First-principles data

Tl3AsS3 (No. 160) by r2SCAN+rVV10 → magnetic moment 0.00 μB per atom
lithium barium magnesium arsenide (Li2BaMgAs2) (No. 12), spin-paired calculation by DFT (PBE) → density 3.87 g/cm³, cohesive energy 2.96 eV/atom
cesium arsenide (Cs3As) (No. 204) by r2SCAN+rVV10 → volume 71.4 Å³ per atom; vs experiment: Cs3As (P63cm): volume = 46.77 Å³/atom (293 K, diffraction)
SrTe2 (I4/mcm) by r2SCAN+rVV10 → density 5.51 g/cm³, energy above competing phases 13 meV/atom, cohesive energy 3.66 eV/atom
Na3OCl (No. 221), under biaxial strain of +0.5% in the (001) plane by PET-MAD-S 1.6 (machine-learned potential) → energy relative to the unstrained cell 0.229 meV/atom, mean in-plane stress, positive in tension 0.417 GPa
mercury aluminum bromide (Hg5Al2Br8) (No. 2) by r2SCAN+D4 → volume 31.0 Å³ per atom
BeP2O6 (No. 88) by r2SCAN, of the electrons alone, at long wavelengths → birefringence 0.005, refractive index 1.466
barium magnesium phosphide (Ba2MgP2) (No. 72) by hybrid DFT (HSE06) → calculated least direct gap 1.26 eV
K-Ca-Bi compound KCaBi (No. 189) by hybrid DFT (HSE06) → calculated least direct gap 0.61 eV
cesium calcium chromium fluoride (CsCaCrF6) (No. 74) by r2SCAN+U → calculated band gap 3.59 eV
CoRh2H8 (P4/mmm) by DFT (r2SCAN) → magnetic moment 0.08 μB per atom
La-Ru-Sn compound La2Ru3Sn (No. 166) by DFT (PBEsol) → density 9.85 g/cm³, states at Fermi level 1.12 per eV per atom
Li2CN2 (No. 166) by DFT (r2SCAN) → electronic permittivity by r2SCAN 2.81
Ti-Ta-Re compound TiTaRe2 (No. 99) by DFT (PBEsol) → bulk modulus 261 GPa
VSbO4 (No. 9) by r2SCAN+rVV10 → calculated least direct gap 1.93 eV
titanium aluminum nitride (Ti2AlN) (No. 194), under biaxial strain of +0.5% in the (0001) plane by DFT (PBE) → calculated band gap 0.00 eV; vs experiment: unstrained Ti2AlN (MAX phase, P63/mmc): band gap = 0 eV (a metal, no gap)
strontium rhodium antimonide (SrRh2Sb2) (No. 139) by r2SCAN+rVV10 → formation energy -0.74 eV per atom
Ru-Ir-Ni compound Ru2IrNi (No. 156) by DFT (PBEsol) → bulk modulus 321 GPa
Al2Cs2As2O7 (No. 44) by r2SCAN+rVV10 → magnetic moment 0.00 μB per atom
lithium niobium nitride (LiNbN2) (No. 166) by DFT (r2SCAN) → density 5.10 g/cm³, energy above competing phases 42 meV/atom, cohesive energy 5.50 eV/atom
wurtzite BP by PBE+D3 → lowest optical phonon at the zone centre (negative if imaginary) 214.0 cm⁻¹
half-Heusler HfCoBi (F-43m) by DFT (r2SCAN) → shear modulus 73 GPa, Young's modulus 187 GPa
Ir2MnSn (I4/mmm) by DFT (r2SCAN) → largest atomic moment 3.92 μB, magnetisation 0.00 T, size of the spin polarisation at Fermi level 0.0 %, lead of parallel spins over the best other order -56 meV per magnetic atom
magnesium antimonide (MgSb) (No. 194) by DFT (r2SCAN) → share of sunlight that a flat surface absorbs 35 %, plasmonic quality −ε1/ε2 at 250 nm 0.46, reflectance at 250 nm 51 %, transmittance of daylight through a film 10 nm thick 66 %, contrast of the reflectance between polarisations at 250 nm 9 points, ratio of the second-greatest to the greatest of the three principal plasma energies 0.69
Ti-Co-Bi compound TiCoBi (No. 216) by PET-OMat-S+D3(BJ) (machine-learned potential) → bulk modulus 136 GPa
Ca-Ir-Be compound CaIrBe (No. 74) by DFT (r2SCAN) → volume 15.9 Å³ per atom
PbGeO3 (No. 148) by HSE06+D3 → calculated band gap 3.79 eV; vs experiment: PbGeO3 (phase not stated): optical gap = 3.94 eV (powder, nanostructure, flower-like microstructures of nanorods 100-300 nm wide, optical absorption edge)
Mn-Fe-Co-Ni compound Mn2FeCoNi (No. 63) by DFT (r2SCAN) → largest atomic moment 3.64 μB, magnetisation 0.00 T, size of the spin polarisation at Fermi level 0.0 %, lead of parallel spins over the best other order -79 meV per magnetic atom
Pd-Rh compound PdRh (No. 123) by DFT (PBEsol) → density 12.41 g/cm³, mean distance to the nearest neighbour 2.702 Å, mean distance from Pd to its 12 nearest neighbours 2.706 Å, mean distance from Rh to its 12 nearest neighbours 2.706 Å
LiScC2O6 (No. 148) by DFT (r2SCAN) → magnetic moment 0.00 μB per atom
YSc4InN6 (Amm2), +2.4% biaxial strain in the (001) plane, other dimensions held by DFT (PBEsol) → calculated smallest direct gap 1.023 eV
calcite LuBO3 by DFT (PBEsol) → lowest optical phonon at the zone centre (negative if imaginary) 97.53 cm⁻¹, mean lattice thermal conductivity at 300 K 7.713 W/(m K), lattice thermal conductivity across the c axis at 300 K 7.548 W/(m K), lattice thermal conductivity along the c axis at 300 K 8.043 W/(m K), mean lattice thermal conductivity at 300 K with a single isotope of each element 7.813 W/(m K)